Calculated properties

Task: estimate the a learned potential, harmonic, on a structure that the potential relaxed and DFT didn't result for CrSO4F in I-4, tetragonal.
Answer: ratio of the lowest phonon gap's upper edge to its lower (1 if there is no gap) by a learned potential 1.07, zero-point energy by a learned potential 95.4 meV per atom and vibrational entropy at 298 K by a learned potential 99.4 J/(mol K)

Experimentally, ZrB2 (P6/mmm) has a heat capacity of 48.24 J/(mol K) (298.15 K, adiabatic calorimetry).
Task: estimate the r²SCAN, quasi-harmonic to first order, at constant pressure result for AlB2-type zirconium diboride (ZrB2) in P6/mmm, hexagonal.
Answer: heat capacity at constant pressure at 300 K by r2SCAN 48.9 J/(mol K)

In experiments on CdS (P63mc), the standard entropy is 17 cal/(mol K) (298.16 K).
Task: estimate the PBEsol result for CdS (cadmium sulfide) in P63/mmc, hexagonal.
Answer: entropy at 298.15 K 77.72 J/(mol K)

Q: What does a learned potential, harmonic, on a structure that the potential relaxed and DFT didn't give for NaScP2Se6 in P-31c, trigonal?
A: The ratio of the lowest phonon gap's upper edge to its lower (1 if there is no gap) by a learned potential is 1.12, the zero-point energy by a learned potential is 37.5 meV per atom and the vibrational entropy at 298 K by a learned potential is 327 J/(mol K).